Computed values

Task: estimate the PBE result for Cs₃AcI₆ [R3̄c].
Answer: theoretical density 3.81 g/cm³, energy relative to competing phases -23 meV per atom and cohesive energy per atom 2.97 eV/atom

Q: What does PBE give for a (001)-oriented ordered Hf₀.₅Ti₀.₅N surface [Pmmn] (12.5 Å thin film)?
A: The WF is 3.64 eV.

Q: What does PET-OMAD-S (machine-learned potential) give for SiGe [Pmma]?
A: The lowest zone-centre optic mode frequency (negative when imaginary) is 93.84 cm⁻¹.

Task: estimate the r2SCAN result for rock-salt scandium monoarsenide (biaxial ε∥ = -1.2%, (001) plane).
Answer: c-axis resistivity–mean free path product 52.06 10⁻¹⁶ Ω m², strain energy 4.302 meV per atom and mean in-plane normal stress in the tension-positive convention -2.918 GPa

Task: estimate the LDA result for cubic Rb2GeF6 [Fm-3m].
Answer: cell volume per atom 15.1 Å^3/atom
When Rb2GeF6 (P63mc) is measured, the volume is 16.35 Å³/atom (diffraction).

Task: estimate the PBE result for ZrOsP [P6̄2m] (spin polarisation off).
Answer: K0 230 GPa

Q: What does LDA give for löllingite (iron diarsenide) ([100] axis strained by +3%, remaining dimensions unchanged)?
A: The calculated band gap is 0.16 eV.
Measurements on unstrained FeAs2 (marcasite, Pnnm) find a band gap of 0.2 eV.

Task: estimate the PBEsol result for TaIrCo₂ [P4/mmm].
Answer: stiffness matrix element C13 203.1 GPa, stiffness matrix element C33 443.6 GPa, stiffness matrix element C44 205.6 GPa, Poisson's ratio (Voigt–Reuss–Hill average) 0.267, polycrystalline longitudinal sound velocity 5.678 km s⁻¹ and speed of sound (shear waves, polycrystal) 3.201 km s⁻¹

Q: What does PBEsol give for NaIn2 [Fd-3m]?
A: The lowest zone-centre optic mode frequency (negative when imaginary) is 27.72 cm⁻¹, the λep is 1.081 and the electron MFP at 300 K is 4.813 nm.

Task: estimate the r2SCAN+rVV10 result for sodium zirconium oxide [C2/c].
Answer: ΔHf -2.85 eV/atom

Task: estimate the r2SCAN result for calcium silicon nitride [P4₁2₁2].
Answer: ΔHf -1.42 eV/atom

Task: estimate the PBE+D3(BJ) result for a freestanding sheet of diantimony trisulfide [C2/m] (2 monolayers).
Answer: cleavage energy Ecl 0.31 J m-2

Task: estimate the r2SCAN result for Ba3TiO4(O2) [P4/mmm].
Answer: ΔHf -2.88 eV/atom

Task: estimate the r2SCAN+rVV10 result for Ce₂HfO₆ [I4/mmm].
Answer: ΔHf -3.73 eV/atom

Q: What does r2SCAN+D4 give for YBiI6 [P312]?
A: The calculated band gap is 2.81 eV.

Q: What does r2SCAN+rVV10 give for ZnIBr₂Cl [C2/c]?
A: The static dielectric constant ε0 is 7.2.

Task: estimate the r2SCAN result for NiHg [Pm-3m].
Answer: λep⟨(ħω)²⟩ 35.5 meV² and logarithmic average phonon frequency ω_log in r2SCAN 8.1 meV

Task: estimate the r2SCAN+rVV10 result for palladous bromide [C2/m].
Answer: theoretical density 5.50 g/cm³, energy relative to competing phases 34 meV per atom and cohesive energy per atom 2.84 eV/atom
Experimentally, PdBr2 (P21/c) has a cohesive energy of 2.47 eV per atom (heats of formation). Experimentally, PdBr2 (monoclinic, P21/c) has a density of 5.173 g/cm³ (289 K).

Q: What does r2SCAN give for Y₃RhAu [R3]?
A: The theoretical density is 7.64 g/cm³, the energy relative to competing phases is 43 meV per atom, the cohesive energy per atom is 4.99 eV/atom and the density of states at the Fermi energy is 1.17 per eV per atom.

Task: estimate the r2SCAN result for Ba₂CuTeO₆ [C2/m].
Answer: maximum local moment m_max 0.64 μ_B, magnetization 0.00 T and magnetic energy difference ΔE = E_other − EFM (lowest-energy other order) -13 meV per magnetic atom

Task: estimate the PBE result for CsZnSbAs [P4/nmm].
Answer: theoretical density 5.07 g/cm³, energy relative to competing phases 45 meV per atom, cohesive energy per atom 2.18 eV/atom and density of states at the Fermi energy 0.35 per eV per atom

Task: estimate the r2SCAN result for Ba₂YbPt₂ [P3̄m1].
Answer: ΔHf -0.85 eV/atom

Task: estimate the r2SCAN result for sodium fluoride [P6₃/mmc].
Answer: theoretical density 2.86 g/cm³, energy relative to competing phases 46 meV per atom and cohesive energy per atom 3.88 eV/atom
When NaF (Fm-3m) is measured, the cohesive energy is 182 kcal/mol (six-coordinate structure). When NaF (villiaumite, cubic, Fm-3m) is measured, the density is 2.79 g/cm³.

Task: estimate the r2SCAN+rVV10 fit to orders, mean field result for LiFeScS₃ [P6₃22] (transition: Néel).
Answer: mean-field Néel temperature T_N from energy mapping 356 K

Task: estimate the PBEsol result for barium hydride nitride [R3̄m].
Answer: Voigt–Reuss–Hill shear modulus 21.35 GPa, E_Hill 53.67 GPa, stiffness matrix element C11 75.16 GPa, stiffness matrix element C12 24.71 GPa and stiffness matrix element C13 20.14 GPa

Q: What does r2SCAN give for Zn₃FeO₄ [I4̄2m]?
A: The net magnetic moment μ is 0.00 μB/atom.

Task: estimate the r2SCAN+rVV10 result for Cs₂LiYH₆ [Fm3̄m].
Answer: net magnetic moment μ 0.00 μB/atom

Q: What does r2SCAN+rVV10 give for LuHg₂ [P6/mmm]?
A: The theoretical density is 14.30 g/cm³, the energy relative to competing phases is 13 meV per atom, the cohesive energy per atom is 2.44 eV/atom and the density of states at the Fermi energy is 0.49 per eV per atom.

Q: What does PBE give for Ta₂Co [I4/mcm] (constrained to the Ta₂Si lattice)?
A: The DOS within ~0.2 eV of EF is 0.950 states/eV per atom.

Q: What does r2SCAN give for rock-salt strontium monosulfide [Fm3̄m]?
A: The mh* (harmonic average over directions) is 0.561 m_e and the m.p. is 2632 K.
As measured, SrS (Fm-3m) has a melting point of 2226 °C (cubic).

Task: estimate the r2SCAN, from the Fermi surface result for TaMo2C [I4/mmm].
Answer: average Drude plasma frequency 6.71 eV

Q: What does r2SCAN+rVV10 give for ReOs₃Si₃As [R3]?
A: The net magnetic moment μ is 0.00 μB/atom.